MgC$_{2}$ [P4$_{2}$/mnm], +0.5% biaxial strain in the (001) plane by HSE → calculated band gap E$_{g}$ 3.81 eV
CdSn$_{2}$PbTe$_{4}$ [Pmmm] by HSE → calculated band gap E$_{g}$ 0.00 eV
DyHS [P6$_{3}$/mmc] by HSE (remark: 4f levels left out) → calculated band gap E$_{g}$ 2.60 eV
SnLi$_{2}$O$_{3}$ [Cmmm] by HSE → calculated band gap E$_{g}$ 4.10 eV
IrPS [Pca2$_{1}$] by HSE → calculated band gap E$_{g}$ 2.56 eV
Tl2VHCl6 [P21/c] by HSE → calculated band gap E$_{g}$ 2.52 eV
La$_{2}$Te$_{2}$S [R$\bar{3}$m], +3% biaxial strain in the (0001) plane, other dimensions held by HSE06+D3 → calculated band gap E$_{g}$ 1.96 eV
AlIr$_{2}$B [Cmcm] by r²SCAN → calculated band gap E$_{g}$ 0.00 eV
Ti$_{11}$BaO$_{20}$ [P$\bar{1}$] by HSE → calculated band gap E$_{g}$ 1.29 eV
NbScBa$_{2}$O$_{6}$ [Amm2], -3% biaxial strain in the (010) plane by HSE → calculated band gap E$_{g}$ 2.36 eV
Ga$_{2}$BiOF$_{7}$ [Imm2] by HSE → calculated band gap E$_{g}$ 6.00 eV
In$_{3}$CuCo [P3m1], +3% biaxial strain in the (11-20) plane, other dimensions held by DFT-LDA → calculated band gap E$_{g}$ 0.00 eV
PdNi$_{3}$TiHf$_{2}$As$_{4}$ [Pm] by r²SCAN → calculated band gap E$_{g}$ 0.00 eV
AuIr$_{6}$Mg$_{4}$As$_{6}$ [Im$\bar{3}$m] by r²SCAN → calculated band gap E$_{g}$ 0.00 eV
U$_{3}$O$_{7}$F [Amm2] by HSE → calculated band gap E$_{g}$ 3.09 eV
wolframite-type WZnO$_{4}$, -2% uniaxial strain along [010] by DD-RSH-CAM → calculated band gap E$_{g}$ 5.73 eV
La2AgCu, (110) film, about 8 Å thick, with Mg for the outermost Ag by HSE → calculated band gap E$_{g}$ 0.00 eV
C$_{18}$H$_{10}$Cl$_{2}$O$_{2}$Se$_{2}$ [P2$_{1}$/c] by HSE06+D3 → calculated band gap E$_{g}$ 1.91 eV
ordered TiS$_{1.25}$Se$_{0.5}$Te$_{0.25}$ [P3m1] by HSE06+D3(BJ) → calculated band gap E$_{g}$ 0.00 eV
V3Pd [Pm-3m] by WC → calculated band gap E$_{g}$ 0.00 eV [observed: V3Pd (A15, Pm-3n): band gap = 0 eV (a metal, no gap)]
W$_{6}$Zn$_{5}$Cs$_{4}$O$_{25}$ [R3] by HSE → calculated band gap E$_{g}$ 5.17 eV
WBa$_{2}$O$_{5}$ [Pnma] by GW (G0W0@r²SCAN) → calculated band gap E$_{g}$ 4.71 eV [observed: band gap = 3.9 eV (powder, UV-vis diffuse reflectance)]
Cs2P3 [Fmmm] by HSE → calculated band gap E$_{g}$ 1.37 eV
YNaCs$_{2}$At$_{6}$ [Fm$\bar{3}$m] by HSE → calculated band gap E$_{g}$ 3.62 eV